Calculated properties

We ran DFT (PBEsol) on L12 Ni$_{3}$Ge (+1.6% uniaxial strain along [111]) and found that its volume is 11 Å³/atom.
When 2H-WTe$_{2}$ (+1.6% uniaxial strain along [0001]) is calculated with vdW-DF-cx, the volume is 25 Å³/atom.
We ran SCAN+rVV10 on Al$_{3}$GaO$_{4}$ (P1) (-1.2% uniaxial strain along [001]) and found that its volume is 15 Å³/atom.
When TlCuScCl$_{6}$ (C2) is calculated with r²SCAN+U+rVV10, the volume is 27 Å³/atom.
When ZrTi$_{3}$Si$_{4}$ (Cm) (-1% uniaxial strain along [100]) is calculated with hybrid DFT (HSE06), the volume is 15 Å³/atom.
We ran DFT (r2SCAN) on TiSn$_{2}$O$_{4}$ (P4$_{2}$/mbc) and found that its volume is 15 Å³/atom.
When Ga$_{2}$Te$_{2}$S (Cc) is calculated with r²SCAN+rVV10, the volume is 27 Å³/atom.
When CoPaNpS$_{4}$ (P-1) is calculated with DFT (r2SCAN), the volume is 22 Å³/atom.
Experiment gives SrZn2 (Imma) a volume of 24.28 Å³/atom (diffraction). We ran SevenNet-0 (machine-learned potential) on SrZn2 (P63/mmc) and found that its volume is 23 Å³/atom.
When SrPdAu2 (R-3m) is calculated with DFT (r2SCAN), the volume is 21 Å³/atom.
We ran DFT (r2SCAN) on CsNaRu$_{2}$O$_{8}$ (C2/m) and found that its volume is 19 Å³/atom.
We ran PET-MAD-S 1.6 (machine-learned potential) on GeSe$_{2}$ (I-42d) (-1.5% biaxial strain in the (110) plane) and found that its volume is 28 Å³/atom.
When HfSnPtSe$_{6}$ (R3) is calculated with rVV10, the volume is 25 Å³/atom.
When Cs2RbNpBr6 (P21/c) is calculated with r²SCAN+U, the volume is 44 Å³/atom.
We ran DFT (LDA) on L12 Ni$_{3}$Co (Pm-3m) and found that its volume is 10 Å³/atom.
We ran PET-OMat-S (machine-learned potential) on AgAu$_{3}$GeSb$_{3}$ (Pm-3m) and found that its volume is 23 Å³/atom.